DFT results

Pb2SiO4 (P-1, No. 2), conduction electrons / HSE06 + SOC / 900 K Seebeck coefficient when doped to 1e+18 carriers per cubic centimeter: -720 uV/K / 900 K Seebeck coefficient when doped to 1e+19 carriers per cubic centimeter: -522 uV/K / 900 K Seebeck coefficient when doped to 1e+20 carriers per cubic centimeter: -325 uV/K / 900 K Seebeck coefficient when doped to 1e+21 carriers per cubic centimeter: -135 uV/K
gurimite (V2Ba3O8) / r2SCAN+D3(BJ)-ATM+SOC / volume per atom: 16 Å³ per atom [experimental value: volume = 15.79 Å³/atom (diffraction)]
C6H8K2O8 (P21/c) / r2SCAN+rVV10 / ratio of bulk to shear moduli (K/G): 1.71 / longitudinal wave velocity: 5.02 km/s / shear wave velocity: 2.88 km/s / average acoustic velocity: 3.20 km/s / TD: 452 K / κ_min: 1.3 W m⁻¹ K⁻¹
GaZnCu2Ca (Imm2, No. 44) / r2SCAN / volume-normalised absorption cross-section of a small spherical particle in water over 400–700 nm: 24 μm²/μm³ / volume-normalised absorption cross-section of a small spherical particle in water over 700–1350 nm: 3.6 μm²/μm³
Ca2Pd3Ga4Al (P-4m2) / r2SCAN / reflectivity (450 nm): 55 % / reflectivity (550 nm): 67 % / reflectivity (633 nm): 76 % / reflectivity (650 nm): 77 %
CrCuBaSe3 (P2_1/m, No. 11), absolute temperature 300 K / r2SCAN / median mean free path (MFP) of heat-conducting phonons: 34 nm / v_median of heat-carrying phonons: 2.1 km/s / τ_median of heat-conducting phonons: 16 ps
Ga2IrZr2 (P4/mbm, No. 127) / r2SCAN / colour parameter L*: 74 / a*: 0.00 / b* value: -3 / CIELAB chroma C*: 3
ZnNi4V (C2/m, No. 12) / r2SCAN / N(EF): 0.80 per eV per atom
PdNb2Ta8 (C2/m, No. 12) / r2SCAN / modulus of elasticity in shear: 60.3 GPa / modulus of elasticity: 164 GPa / Poisson's ratio: 0.36 / density: 14.8 g/cm^3 / bulk modulus: 201 GPa / universal anisotropy index A^U: 0.02
Be3ZnTe4 (P-43m, No. 215), Cr replacing Zn / r2SCAN with HSE06 band edges / number of unpaired electrons (q = +1): 3 / number of unpaired electrons (q = 0): 4 / number of unpaired electrons (q = -1): 5
InCo4Ti (F-43m, No. 216) / r2SCAN / colour parameter L*: 81 / a*: 2 / b* value: 2 / CIELAB chroma C*: 2
Sr7CaPd2O12 (R32) / r2SCAN / E above hull: 0.0 meV per atom / cohesive energy: 5.07 eV atom⁻¹ / density: 5.51 g/cm^3
Ba4Mg3Ag2 (C2/m) / r2SCAN / elastic stiffness constant C44: 10.5 GPa / elastic stiffness constant C55: 8.4 GPa / elastic stiffness constant C66: 13.3 GPa / elastic stiffness constant C15: 0.4 GPa / elastic stiffness constant C25: -2.5 GPa / elastic stiffness constant C35: 1.1 GPa
cristobalite-type PON (I2_12_12_1, No. 24), absolute temperature 600 K / r2SCAN / lattice contribution to the thermal conductivity: 24 W m⁻¹ K⁻¹ / isotopically pure κph: 24 W m⁻¹ K⁻¹ / lattice thermal conductivity at a grain size of 100 nm: 18 W m⁻¹ K⁻¹ / thermal diffusivity of the lattice: 9.1 mm²/s / ρc_v: 2.70 MJ/(m³ K) / specific-heat-weighted anharmonic phonon linewidth in percent of frequency: 1.5
Cu3Ra2O4Cl2 (I4/mmm, No. 139) / r2SCAN / nearest-neighbour Cu–O distance: 1.91 angstrom / nearest-neighbour Ra–O distance: 2.86 angstrom / nearest-neighbour Ra–Cl distance: 3.24 angstrom
Sn4Au4Ba3 (Immm, No. 71) / r2SCAN / Ba 5d partial density of states at the Fermi level per eV per Ba atom: 0.54 / Au 5d partial density of states at the Fermi level per eV per Au atom: 0.11 / Sn 5s partial density of states at the Fermi level per eV per Sn atom: 0.047 / Sn 5p partial density of states at the Fermi level per eV per Sn atom: 0.82